{"formula": "Ti2CdC (MAX phase, P63/mmc, Z = 2)", "source": "lab-measured", "unit cell volume": "119.9 Å³, or 14.99 Å³ per atom"}
{"formula": "BaLiB3S6 (Cc, 44 atoms per cell, diffraction)", "source": "lab-measured", "unit cell volume": "968 Å³, or 22.00 Å³ per atom"}
{"formula": "CaGa2 (P63/mmc, 6 atoms per cell, Guinier powder XRD)", "source": "lab-measured", "unit cell volume": "128 Å³, or 21.33 Å³ per atom"}
{"formula": "LaVH2I4O15 (P21, Z = 2, 293 K, diffraction)", "source": "lab-measured", "unit cell volume": "645.6 Å³, or 14.03 Å³ per atom"}
{"formula": "SrV2P2O10 (face-centered orthorhombic, Fdd2, 120 atoms per cell, powder X-ray diffraction)", "source": "lab-measured", "unit cell volume": "1378 Å³, or 11.48 Å³ per atom"}
{"formula": "FeSe (NiAs type, P63/mmc, Z = 2)", "source": "lab-measured", "unit cell volume": "66.25 Å³, or 16.56 Å³ per atom"}
{"formula": "ZrSiS (PbFCl type, P4/nmm, Z = 2, X-ray diffraction)", "source": "lab-measured", "unit cell volume": "101.7 Å³, or 16.95 Å³ per atom"}
{"formula": "Na (α, hP2, P63/mmc, 2 atoms per cell, below 36 K)", "source": "lab-measured", "unit cell volume": "75.63 Å³, or 37.81 Å³ per atom"}
{"formula": "P2WO7 (Pa-3, 40 atoms per cell, diffraction)", "source": "lab-measured", "unit cell volume": "502.5 Å³, or 12.56 Å³ per atom"}
{"formula": "CuPH6NO5 (Pmn21, Z = 2, diffraction)", "source": "lab-measured", "unit cell volume": "234.7 Å³, or 8.38 Å³ per atom"}
{"formula": "BaC2 (tetragonal CaC2 type, I4/mmm, 6 atoms per cell)", "source": "lab-measured", "unit cell volume": "135.7 Å³, or 22.61 Å³ per atom"}
{"formula": "Zn2H8S3N2O12 (P213, Z = 4, 293 K, diffraction)", "source": "lab-measured", "unit cell volume": "998.4 Å³, or 9.24 Å³ per atom"}
{"formula": "SrAsPt (P63/mmc, 6 atoms per cell, powder X-ray diffraction)", "source": "lab-measured", "unit cell volume": "140.2 Å³, or 23.37 Å³ per atom"}
{"formula": "YPO4 (xenotime (zircon type), I41/amd, Z = 4, approximate, rounded value)", "source": "lab-measured", "unit cell volume": "285.7 Å³, or 11.90 Å³ per atom"}
{"formula": "SrGe3 (I4/mmm, Z = 8, 293 K, synchrotron powder XRD)", "source": "lab-measured", "unit cell volume": "731.5 Å³, or 22.86 Å³ per atom"}
{"formula": "Sr3Ge2As4 (P21/c, Z = 4, diffraction)", "source": "lab-measured", "unit cell volume": "979.4 Å³, or 27.21 Å³ per atom"}
{"formula": "CaC6ON2H6Cl2 (Pc, 36 atoms per cell, 293 K, diffraction)", "source": "lab-measured", "unit cell volume": "485.8 Å³, or 13.49 Å³ per atom"}
{"formula": "Ti2CS (P63/mmc, Z = 2, diffraction)", "source": "lab-measured", "unit cell volume": "99.94 Å³, or 12.49 Å³ per atom"}
{"formula": "PrN (NaCl type, Fm-3m, Z = 4)", "source": "lab-measured", "unit cell volume": "137.8 Å³, or 17.22 Å³ per atom"}
{"formula": "MgC20N2F28 (P-1, Z = 1, 100 K, diffraction)", "source": "lab-measured", "unit cell volume": "604.6 Å³, or 11.85 Å³ per atom"}
{"formula": "Ca2SnGe2 (P4/mbm, Z = 2, diffraction structure refinement)", "source": "lab-measured", "unit cell volume": "249.7 Å³, or 24.97 Å³ per atom"}
{"formula": "CuBiS2 (Pnma, Z = 4, diffraction)", "source": "lab-measured", "unit cell volume": "349.6 Å³, or 21.85 Å³ per atom"}
{"formula": "MnP2H11C3NO8 (P-1, 52 atoms per cell, 293 K, diffraction)", "source": "lab-measured", "unit cell volume": "466.6 Å³, or 8.97 Å³ per atom"}
{"formula": "Na2Mn2Si2O7 (P21/c, 52 atoms per cell, diffraction)", "source": "lab-measured", "unit cell volume": "668.7 Å³, or 12.86 Å³ per atom"}
{"formula": "Co2TiGe (Fm-3m, Z = 4, 298 K)", "source": "lab-measured", "unit cell volume": "197.1 Å³, or 12.32 Å³ per atom"}
{"formula": "Nb (Im-3m, 2 atoms per cell, diffraction)", "source": "lab-measured", "unit cell volume": "37.12 Å³, or 18.56 Å³ per atom"}
{"formula": "FeSb2S4 (Pnma, Z = 4, diffraction)", "source": "lab-measured", "unit cell volume": "607.4 Å³, or 21.69 Å³ per atom"}
{"formula": "ErI3 (BiI3 type, R-3, hexagonal axes, 24 atoms per cell)", "source": "lab-measured", "unit cell volume": "999.1 Å³, or 41.63 Å³ per atom"}
{"formula": "Gd2Ti2S2O5 (I4/mmm, 22 atoms per cell, powder X-ray diffraction refinement)", "source": "lab-measured", "unit cell volume": "331.1 Å³, or 15.05 Å³ per atom"}
{"formula": "Li2ZnCl4 (Pnma, Z = 4, diffraction)", "source": "lab-measured", "unit cell volume": "579.1 Å³, or 20.68 Å³ per atom"}
{"formula": "MgGa2Se4 (R-3m, hexagonal axes, Z = 3)", "source": "lab-measured", "unit cell volume": "525.5 Å³, or 25.03 Å³ per atom"}
{"formula": "Al(BMo)2 (Cmmm, 10 atoms per cell)", "source": "lab-measured", "unit cell volume": "109.9 Å³, or 10.99 Å³ per atom"}